DFT results

Y2CaTe4 (C2/m)
functional: a learned potential, quasi-harmonic to first order, at constant pressure, on a structure that the potential relaxed and DFT didn't
molar heat capacity Cp at 300 K using a machine-learning force field: 170.8 J/(mol K)

V2Mg3B2O4 (R-3m)
functional: r2SCAN, harmonic
ratio of upper to lower edge energy of the lowest-energy phonon gap with the r2SCAN meta-GGA (taken as 1 if gapless): 1
DFT-r2SCAN zero point energy: 79.8 meV per atom
S_vib(298 K, r2SCAN): 151 J/(mol K)

ilmenite TiMgO3
functional: PBEsol
softest optical mode frequency at q = 0 (negative if unstable): 223.6 cm⁻¹
isotropically averaged linear thermal expansion coefficient (TEC) at 300 K: 8.062 ppm/K
average Grüneisen parameter at 300 K: 1.390
heat capacity at 300 K under constant pressure: 92.90 J/(mol K)
absolute entropy at 298.15 K: 75.10 J/(mol K)
measured: linear thermal expansion coefficient 9.2 10⁻⁶/K (313 to 673 K, commercial dielectric ceramic grade), heat capacity 91.19 J/(mol K) (298 K), standard entropy 74.52 J/(mol K) (298 K)

alpha-Cr2O3
functional: PBEsol, harmonic
top-to-bottom frequency ratio of the lowest-lying gap in the PBEsol phonon spectrum (1 when there is no gap): 1.1
phonon zero-point energy (ZPE) with the PBEsol functional: 75.5 meV per atom
vibrational entropy at 298 K (PBEsol): 72.5 J/(mol K)
measured: standard entropy 81 J/(mol K) (trigonal)

ordered Zn0.5Cd0.5Te (P-4m2)
functional: PBEsol
isotropically averaged linear thermal expansion coefficient (TEC) at 300 K: 6.744 ppm/K
average Grüneisen parameter at 300 K: 0.722
heat capacity at 300 K under constant pressure: 48.60 J/(mol K)
absolute entropy at 298.15 K: 88.38 J/(mol K)

MoFe4Ba3O12 (C2)
functional: PET-OMat, harmonic, on a structure that the potential relaxed and DFT didn't
MLIP ratio of the top to the bottom of the first phonon gap (1 if gapless): 1.26
zero-point vibrational energy (ZPVE) from a machine-learning interatomic potential: 56.1 meV per atom
MLIP vibrational entropy S_vib at 298 K: 538 J/(mol K)

KF (Fm-3m)
functional: LDA
isotropically averaged linear thermal expansion coefficient (TEC) at 300 K: 25.43 ppm/K
average Grüneisen parameter at 300 K: 1.515
heat capacity at 300 K under constant pressure: 48.24 J/(mol K)
absolute entropy at 298.15 K: 61.92 J/(mol K)
measured: linear thermal expansion coefficient 31.2 10⁻⁶/K (rocksalt, 293 K), Grüneisen parameter 1.45 (298.15 K, thermodynamic), heat capacity 48.96 J/(mol K) (300 K), standard entropy 66.57 J/(mol K) (298 K)

smithsonite (ZnCO3) (R-3c)
functional: PBEsol
softest optical mode frequency at q = 0 (negative if unstable): 145.6 cm⁻¹
isotropically averaged linear thermal expansion coefficient (TEC) at 300 K: 11.03 ppm/K
average Grüneisen parameter at 300 K: 1.481
heat capacity at 300 K under constant pressure: 79.95 J/(mol K)
absolute entropy at 298.15 K: 81.10 J/(mol K)
measured: linear thermal expansion coefficient 23.51 10⁻⁶/K (calcite type, along c, 298 K), heat capacity 79.7 J/(mol K) (298.15 K, evaluated table of thermochemical data), standard entropy 82.4 J/(mol K) (298.15 K)

Pb3STe2 (P-3m1)
functional: PBEsol
absolute entropy at 298.15 K: 308.94 J/(mol K)

GaBe3LiS5 (P1)
functional: PBEsol, harmonic
top-to-bottom frequency ratio of the lowest-lying gap in the PBEsol phonon spectrum (1 when there is no gap): 1.13
phonon zero-point energy (ZPE) with the PBEsol functional: 63.7 meV per atom
vibrational entropy at 298 K (PBEsol): 191 J/(mol K)

ordered AlP0.5Sb0.5 (R3m)
functional: PBEsol
softest optical mode frequency at q = 0 (negative if unstable): 69.69 cm⁻¹
isotropically averaged linear thermal expansion coefficient (TEC) at 300 K: 4.037 ppm/K
average Grüneisen parameter at 300 K: 0.536
heat capacity at 300 K under constant pressure: 43.94 J/(mol K)
absolute entropy at 298.15 K: 54.64 J/(mol K)

marcasite-type RuP2
functional: PBEsol, quasi-harmonic to first order, at constant pressure
Cp at 300 K (PBEsol): 62.4 J/(mol K)

Ru2NbTaSb2 (P-4m2)
functional: PET-OMAD-S (machine-learned potential)
isotropically averaged linear thermal expansion coefficient (TEC) at 300 K: 5.652 ppm/K
average Grüneisen parameter at 300 K: 1.447
heat capacity at 300 K under constant pressure: 142.26 J/(mol K)
absolute entropy at 298.15 K: 197.22 J/(mol K)

BiNaS2 (R-3m)
functional: PET-OMAD-S (machine-learned potential)
absolute entropy at 298.15 K: 148.24 J/(mol K)

Li2O2 (P-6m2)
functional: PBEsol, harmonic
top-to-bottom frequency ratio of the lowest-lying gap in the PBEsol phonon spectrum (1 when there is no gap): 1.2
phonon zero-point energy (ZPE) with the PBEsol functional: 72.4 meV per atom
vibrational entropy at 298 K (PBEsol): 64.0 J/(mol K)
harmonic Cv(298 K) from PBEsol: 74.0 J/(mol K)
measured: Li2O2 (P63/mmc): heat capacity 70.6 J/(mol K) (298 K); Li2O2 (hexagonal, P63/mmc): standard entropy 58.2 J/(mol K) (298 K)

PbNi3 (Pm-3m)
functional: PET-OMAD-S (machine-learned potential)
softest optical mode frequency at q = 0 (negative if unstable): 106.2 cm⁻¹
isotropically averaged linear thermal expansion coefficient (TEC) at 300 K: 12.31 ppm/K
average Grüneisen parameter at 300 K: 1.996
heat capacity at 300 K under constant pressure: 97.32 J/(mol K)
absolute entropy at 298.15 K: 142.92 J/(mol K)

Na3RhSi (P4/nmm)
functional: a learned potential, harmonic, on a structure that the potential relaxed and DFT didn't
MLIP ratio of the top to the bottom of the first phonon gap (1 if gapless): 1.48
zero-point vibrational energy (ZPVE) from a machine-learning interatomic potential: 30.9 meV per atom
MLIP vibrational entropy S_vib at 298 K: 177.0 J/(mol K)

Al3P2N (P3m1)
functional: PET-OMAD-S (machine-learned potential)
absolute entropy at 298.15 K: 119.52 J/(mol K)

chalcopyrite InAgS2 (I-42d)
functional: PBEsol
softest optical mode frequency at q = 0 (negative if unstable): 31.80 cm⁻¹
isotropically averaged linear thermal expansion coefficient (TEC) at 300 K: 2.981 ppm/K
average Grüneisen parameter at 300 K: 0.351
heat capacity at 300 K under constant pressure: 92.56 J/(mol K)
absolute entropy at 298.15 K: 150.52 J/(mol K)

half-Heusler ZnLiN
functional: PBEsol
softest optical mode frequency at q = 0 (negative if unstable): 343.2 cm⁻¹
isotropically averaged linear thermal expansion coefficient (TEC) at 300 K: 13.26 ppm/K
average Grüneisen parameter at 300 K: 1.530
heat capacity at 300 K under constant pressure: 58.17 J/(mol K)
absolute entropy at 298.15 K: 53.67 J/(mol K)

CdBa3ON2 (P4/mmm)
functional: a learned potential, harmonic, on a structure that the potential relaxed and DFT didn't
MLIP ratio of the top to the bottom of the first phonon gap (1 if gapless): 1.22
zero-point vibrational energy (ZPVE) from a machine-learning interatomic potential: 34.5 meV per atom
MLIP vibrational entropy S_vib at 298 K: 246.4 J/(mol K)

YAgSe2 (P-3m1), element: Ag
functional: r2SCAN+rVV10, harmonic
ratio of upper to lower edge energy of the lowest-energy phonon gap with the r2SCAN meta-GGA (taken as 1 if gapless): 1
DFT-r2SCAN zero point energy: 22.0 meV per atom
S_vib(298 K, r2SCAN): 169.6 J/(mol K)
Cv (r2SCAN, harmonic, T = 298 K): 96.8 J/(mol K)
silver phonon band centre ωav (r2SCAN): 59 cm⁻¹
single-axis r.m.s. atomic displacement √⟨u²⟩ of Ag at T = 298 K (r2SCAN meta-GGA): 0.165 Å

InRhTb (P-62m)
functional: PBEsol, quasi-harmonic to first order, at constant pressure, with the electrons' part, if any
Cp at 300 K (PBEsol): 75.6 J/(mol K)

ordered Zn0.75Cd0.25S (P-43m)
functional: PET-OMAD-S (machine-learned potential)
isotropically averaged linear thermal expansion coefficient (TEC) at 300 K: 5.989 ppm/K
average Grüneisen parameter at 300 K: 0.699
heat capacity at 300 K under constant pressure: 45.56 J/(mol K)
absolute entropy at 298.15 K: 62.16 J/(mol K)